Au4In3Sn2Sb [P3m1] was studied in r2SCAN, where its E_hull equals 48 meV atom⁻¹, its cohesive energy (E_coh) equals 3.17 eV/atom, its DOS at the Fermi level equals 0.35 per eV per atom, its γ_band equals 8.3 mJ/(mol K²), its density equals 10.38 g/cc and its formation energy with SOC equals -0.183 eV/atom. LaAg2Sn2 [C2/m] was studied in r2SCAN, where its E_hull equals 32 meV atom⁻¹, its cohesive energy (E_coh) equals 3.68 eV/atom, its DOS at the Fermi level equals 0.30 per eV per atom, its γ_band equals 3.55 mJ/(mol K²), its density equals 8.00 g/cc and its formation energy with SOC equals -0.444 eV/atom. YRh2Zn10 [Fmmm] was studied in r2SCAN, where its E_hull equals 96 meV atom⁻¹, its cohesive energy (E_coh) equals 2.58 eV/atom, its DOS at the Fermi level equals 0.43 per eV per atom, its γ_band equals 13.0 mJ/(mol K²) and its density equals 7.86 g/cc. LaIr2Zn2B [P4/mmm] was studied in r2SCAN, where its E_hull equals 23 meV atom⁻¹, its cohesive energy (E_coh) equals 5.18 eV/atom, its DOS at the Fermi level equals 0.19 per eV per atom, its γ_band equals 2.70 mJ/(mol K²), its density equals 11.2 g/cc and its formation energy with SOC equals -0.615 eV/atom. NbW6Mo [Cmmm] was studied in r2SCAN, where its E_hull equals 14 meV atom⁻¹, its cohesive energy (E_coh) equals 7.52 eV/atom, its DOS at the Fermi level equals 0.39 per eV per atom, its γ_band equals 7.28 mJ/(mol K²), its density equals 16.67 g/cc and its formation energy with SOC equals -0.026 eV/atom. Hf3Mn2Co [Pmmm] was studied in r2SCAN, where its E_hull equals 96 meV atom⁻¹, its cohesive energy (E_coh) equals 5.18 eV/atom, its DOS at the Fermi level equals 0.61 per eV per atom, its γ_band equals 8.58 mJ/(mol K²), its density equals 12.04 g/cc and its formation energy with SOC equals -0.148 eV/atom. Within r2SCAN, HfCo [Cmcm] is found to have an E_hull of 78 meV atom⁻¹, a cohesive energy (E_coh) of 5.88 eV/atom, a DOS at the Fermi level of 0.33 per eV per atom, a γ_band of 1.56 mJ/(mol K²), a density of 12.46 g/cc and a formation energy with SOC of -0.345 eV/atom. When HfCo (Pm-3m) is measured, the formation enthalpy is -85.6 kJ/mol (298 K, direct synthesis calorimetry). Within r2SCAN, RuPtAl2 [P4/mmm] is found to have an E_hull of 0.0 meV atom⁻¹, a cohesive energy (E_coh) of 5.80 eV/atom, a DOS at the Fermi level of 0.14 per eV per atom, a γ_band of 1.28 mJ/(mol K²), a density of 10.68 g/cc and a formation energy with SOC of -0.995 eV/atom. Pt12InSb3 [Fmm2] was studied in r2SCAN, where its E_hull equals 61 meV atom⁻¹, its cohesive energy (E_coh) equals 5.14 eV/atom, its DOS at the Fermi level equals 0.36 per eV per atom, its γ_band equals 13.6 mJ/(mol K²), its density equals 17.4 g/cc and its formation energy with SOC equals -0.214 eV/atom. Within r2SCAN+rVV10, SrCaRu [C2/m] is found to have an E_hull of 107 meV atom⁻¹, a cohesive energy (E_coh) of 3.51 eV/atom, a DOS at the Fermi level of 0.76 per eV per atom, a γ_band of 5.37 mJ/(mol K²) and a density of 3.76 g/cc. Within r2SCAN, BaCrPdAs2 [I-4m2] is found to have an E_hull of 0.0 meV atom⁻¹, a cohesive energy (E_coh) of 3.88 eV/atom, a DOS at the Fermi level of 0.60 per eV per atom, a γ_band of 7.05 mJ/(mol K²) and a density of 6.57 g/cc. Within r2SCAN, Ti5Ru6Sb [Immm] is found to have an E_hull of 6 meV atom⁻¹, a cohesive energy (E_coh) of 6.05 eV/atom, a DOS at the Fermi level of 0.24 per eV per atom, a γ_band of 6.6 mJ/(mol K²), a density of 9.11 g/cc and a formation energy with SOC of -0.738 eV/atom. Cu5AsSe6 [C2/m] was studied in r2SCAN, where its E_hull equals 107 meV atom⁻¹, its cohesive energy (E_coh) equals 3.22 eV/atom, its DOS at the Fermi level equals 0.45 per eV per atom, its γ_band equals 12.7 mJ/(mol K²) and its density equals 6.69 g/cc. Within r2SCAN+rVV10, CaBi [P6_3/mmc] is found to have an E_hull of 1 meV atom⁻¹, a cohesive energy (E_coh) of 3.32 eV/atom, a DOS at the Fermi level of 0.25 per eV per atom, a γ_band of 1.20 mJ/(mol K²), a density of 6.04 g/cc and a formation energy with SOC of -0.926 eV/atom. SrIr [P6_3/mmc] was studied in r2SCAN, where its E_hull equals 0.0 meV atom⁻¹, its cohesive energy (E_coh) equals 4.82 eV/atom, its DOS at the Fermi level equals 0.26 per eV per atom, its γ_band equals 1.24 mJ/(mol K²), its density equals 8.46 g/cc and its formation energy with SOC equals -0.333 eV/atom. Within r2SCAN, Mo2RhPt [Pmm2] is found to have an E_hull of 0.0 meV atom⁻¹, a cohesive energy (E_coh) of 5.89 eV/atom, a DOS at the Fermi level of 0.53 per eV per atom, a γ_band of 5.00 mJ/(mol K²), a density of 13.76 g/cc and a formation energy with SOC of -0.289 eV/atom. Within r2SCAN, SrAu2 [I41/amd] is found to have an E_hull of 32 meV atom⁻¹, a cohesive energy (E_coh) of 3.64 eV/atom, a DOS at the Fermi level of 0.34 per eV per atom, a γ_band of 2.37 mJ/(mol K²), a density of 10.09 g/cc and a formation energy with SOC of -0.755 eV/atom. Sr2Au3Ga [Pmm2] was studied in r2SCAN, where its E_hull equals 5 meV atom⁻¹, its cohesive energy (E_coh) equals 3.54 eV/atom, its DOS at the Fermi level equals 0.56 per eV per atom, its γ_band equals 7.92 mJ/(mol K²), its density equals 9.14 g/cc and its formation energy with SOC equals -0.759 eV/atom. Within r2SCAN, YMg3Cu8 [R3m] is found to have an E_hull of 11 meV atom⁻¹, a cohesive energy (E_coh) of 3.53 eV/atom, a DOS at the Fermi level of 0.51 per eV per atom, a γ_band of 14.4 mJ/(mol K²) and a density of 6.30 g/cc. AgScTe2O8 [Cmmm] was studied in r2SCAN, where its E_hull equals 97 meV atom⁻¹, its cohesive energy (E_coh) equals 4.27 eV/atom, its DOS at the Fermi level equals 0.04 per eV per atom, its γ_band equals 1.1 mJ/(mol K²), its density equals 5.89 g/cc and its formation energy with SOC equals -1.411 eV/atom. Within r2SCAN, PuRhH4 [Cmcm] is found to have an E_hull of 0.0 meV atom⁻¹, a cohesive energy (E_coh) of 3.48 eV/atom, a DOS at the Fermi level of 0.48 per eV per atom, a γ_band of 6.72 mJ/(mol K²), a density of 10.06 g/cc and a formation energy with SOC of -0.460 eV/atom. Within r2SCAN, Li2Ba2Cd [Immm] is found to have an E_hull of 21 meV atom⁻¹, a cohesive energy (E_coh) of 1.80 eV/atom, a DOS at the Fermi level of 0.62 per eV per atom, a γ_band of 7.25 mJ/(mol K²) and a density of 3.74 g/cc. Ba2Au2Bi3 [C2/m] was studied in r2SCAN+rVV10, where its E_hull equals 127 meV atom⁻¹, its cohesive energy (E_coh) equals 3.48 eV/atom, its DOS at the Fermi level equals 0.31 per eV per atom, its γ_band equals 5.18 mJ/(mol K²), its density equals 10.07 g/cc and its formation energy with SOC equals -0.651 eV/atom. Sc4ZnC2S [P-6m2] was studied in r2SCAN, where its E_hull equals 82 meV atom⁻¹, its cohesive energy (E_coh) equals 5.46 eV/atom, its DOS at the Fermi level equals 0.18 per eV per atom, its γ_band equals 3.44 mJ/(mol K²) and its density equals 3.85 g/cc. Sr2Pd3AlSi4 [P-4m2] was studied in r2SCAN, where its E_hull equals 51 meV atom⁻¹, its cohesive energy (E_coh) equals 4.49 eV/atom, its DOS at the Fermi level equals 0.34 per eV per atom, its γ_band equals 8.1 mJ/(mol K²) and its density equals 5.64 g/cc. Within r2SCAN+rVV10, InBi3 [C222] is found to have an E_hull of 68 meV atom⁻¹, a cohesive energy (E_coh) of 2.52 eV/atom, a DOS at the Fermi level of 0.47 per eV per atom, a γ_band of 4.40 mJ/(mol K²), a density of 9.87 g/cc and a formation energy with SOC of 0.047 eV/atom. AgGa3Sn [P21/m] was studied in r2SCAN, where its E_hull equals 96 meV atom⁻¹, its cohesive energy (E_coh) equals 2.84 eV/atom, its DOS at the Fermi level equals 0.40 per eV per atom, its γ_band equals 4.65 mJ/(mol K²), its density equals 7.04 g/cc and its formation energy with SOC equals 0.092 eV/atom. Within r2SCAN, TiRh5As [P4/mmm] is found to have an E_hull of 43 meV atom⁻¹, a cohesive energy (E_coh) of 5.53 eV/atom, a DOS at the Fermi level of 0.58 per eV per atom, a γ_band of 9.59 mJ/(mol K²) and a density of 10.33 g/cc. Ni3PtSi4 [Pm] was studied in r2SCAN, where its E_hull equals 8 meV atom⁻¹, its cohesive energy (E_coh) equals 5.31 eV/atom, its DOS at the Fermi level equals 0.26 per eV per atom, its γ_band equals 4.96 mJ/(mol K²), its density equals 7.89 g/cc and its formation energy with SOC equals -0.520 eV/atom. Within r2SCAN, ScPdZnGa [F-43m] is found to have an E_hull of 79 meV atom⁻¹, a cohesive energy (E_coh) of 3.74 eV/atom, a DOS at the Fermi level of 0.31 per eV per atom, a γ_band of 2.88 mJ/(mol K²) and a density of 7.57 g/cc. Within r2SCAN, Ba2PdGe [Amm2] is found to have an E_hull of 43 meV atom⁻¹, a cohesive energy (E_coh) of 3.67 eV/atom, a DOS at the Fermi level of 0.40 per eV per atom, a γ_band of 3.76 mJ/(mol K²) and a density of 5.80 g/cc. Ag2AsSe3 [Imm2] was studied in r2SCAN+rVV10, where its E_hull equals 54 meV atom⁻¹, its cohesive energy (E_coh) equals 2.99 eV/atom, its DOS at the Fermi level equals 0.48 per eV per atom, its γ_band equals 6.72 mJ/(mol K²) and its density equals 5.80 g/cc.